Calculated properties

## La3Gd5O12 (space group I212121), at 300 K
r²SCAN results
lattice thermal conductivity within one 100 nm grain (a): 3.6 W/(m K)
lattice thermal conductivity within one 100 nm grain (b): 3.5 W/(m K)
lattice thermal conductivity within one 100 nm grain (c): 3.6 W/(m K)

## Li3HoEr2Te6 (space group C2/m)
r2SCAN+rVV10 shifted to the HSE06 gap results
refractive index at 589 nm (perpendicular to the ab plane): 2.94
refractive index at 589 nm (along a): 3.20
refractive index at 589 nm (along b): 3.20

## AlNb₀.₅Ta₀.₅O₄ (space group C2/m, #12), disordered solid solution
r²SCAN results
volume: 11.8 Å³/atom

## AgZnScCl₆ (space group P3̄1c, #163)
r²SCAN results
electrons per atom (filled shells, Ag 4d): 9.9
band centre from the valence band top (filled shells, Ag 4d): -1.41 eV
electrons per atom (filled shells, Zn 3d): 10
band centre from the valence band top (filled shells, Zn 3d): -5.74 eV
electrons per atom (filled shells, Sc 3d): 1.5
electrons per atom (filled shells, Cl 3p): 5.5

## zincblende zinc sulphide
AM05 results
lattice constant a: 5.372 Å
experimental value: a = 5.423 Å (sphalerite, containing 0.16 wt% Fe)

## ScSi (010)/Sc₂Te₃ (001) interface
r2SCAN+rVV10 results
shortest distance across: 2.78 Å
interface dipole: -1.86 eV

## SnGeSiO₆ (space group P312, #149)
r²SCAN results
static dielectric constant: 11.5

## Ag₂Ti₄O₉ (space group C2/m, #12), titanium vacancy defect (Vac(Ti)), 4i site at (0.3, 0, 0.61)
r2SCAN with HSE06 band edges results
emission width at 300 K (electron capture at charge -3): 0.52 eV

## Hf2Ni2Ga (space group P4/mbm)
r²SCAN results
colour CIELAB (L*): 77
colour CIELAB (a*): 0.00
colour CIELAB (b*): 1
colour CIELAB (C*): 1

## Ca6Sn2NS (space group Fm-3m)
r2SCAN+rVV10 results
states at the Fermi level: 0.57 per eV per atom

## Pd3CuAg2 (space group P-3m1)
r²SCAN results
computed band gap: 0.00 eV

## AcLaTl₂Se₂S₂ (space group P2/m, #10), applied [010]–[100] shear of +0.75%
r²SCAN results
lowest optical phonon at the zone centre (negative if imaginary): 18.49 cm⁻¹
mean electronic relative permittivity: 6.370
long-wavelength refractive index (mean over directions): 2.524

## TiIr₇ (space group Fm3̄m, #225), +2% (001) biaxial strain, out-of-plane dimension fixed
OFR2 results
density of states within about 0.2 eV of the Fermi level: 0.660 states/eV per atom
energy relative to the unstrained cell: 26.63 meV/atom
mean in-plane stress, positive in tension: 14.63 GPa

## YPt₂Si₂ (space group I4/mmm, #139)
r²SCAN results
states at Fermi level with spin-orbit coupling: 0.51 per eV per atom
cohesive energy with spin-orbit coupling: 5.81 eV/atom

## gallium monoxide (space group P4₁2₁2, #92), chlorine replacing oxygen (Cl(O))
HSE results
transition level above valence band (+1/-1): 3.24 eV
transition level below conduction band (+1/-1): 1.62 eV

## Ag₆Cl₅F (space group C2/m, #12)
r²SCAN results
mean Bader charge (Ag): 0.64 e
mean Bader charge (Cl): -0.61 e
mean Bader charge (F): -0.78 e

## MgCu₂GeSe₃Te (space group Cm, #8)
r²SCAN results
mean electron effective mass: 0.09 m_e

## EuSc₂O₄ (space group Fd3̄m, #227)
r²SCAN results
field gradient's asymmetry (O): 0.00
quadrupole coupling size (O): 1.54 MHz
highest NQR line (O): 0.462 MHz

## RhCuSe₄ (space group P2/m, #10)
GGA-PBEsol results
density of states within about 0.4 eV of the Fermi level: 0.303 states/eV per atom

## perovskite MgNi₃C
r²SCAN results
highest phonon frequency: 685 cm-1
mean phonon frequency: 265 cm-1
Debye temperature of the mean phonon frequency: 508 K
widest phonon gap: 198 cm-1
zero point energy: 49.2 meV/atom
isochoric specific heat at 298 K: 0.496 J/(g K)
experimental value: Debye temperature = 284 K (calorimetric, T³ term of the low-temperature heat capacity)

## AgZn₂GaS₄ (space group Pmn2₁, #31)
r²SCAN results
bulk modulus: 73 GPa

## AuAlF₆ (space group R3̄, #148), lattice fixed to that of CuAlF₆
r²SCAN results
remark: doubtful: a missing or small moment may come from starting with too little spin, or none
lowest optical phonon at the zone centre (negative if imaginary): -298.4 cm⁻¹

## La3TiSb5 (space group P63/mcm), Ti 2p core level, reference: titanium, in space group 194
r²SCAN results
binding energy from the Fermi level: 454.53 eV
binding energy shift: 0.73 eV
initial state part of the shift: 0.83 eV
screening part of the shift: -0.10 eV

## CoPO4 (space group I-4)
r2SCAN+U shifted to the HSE06 gap results
onset of direct absorption at 1 per μm: 3.22 eV
computed onset above band gap: 0.16 eV
onset of direct absorption at 10 per μm: 3.29 eV
direct absorption at 589 nm: 0.00 per μm
efficiency of an ideal solar cell 0.5 μm thick by direct absorption: 2.5 %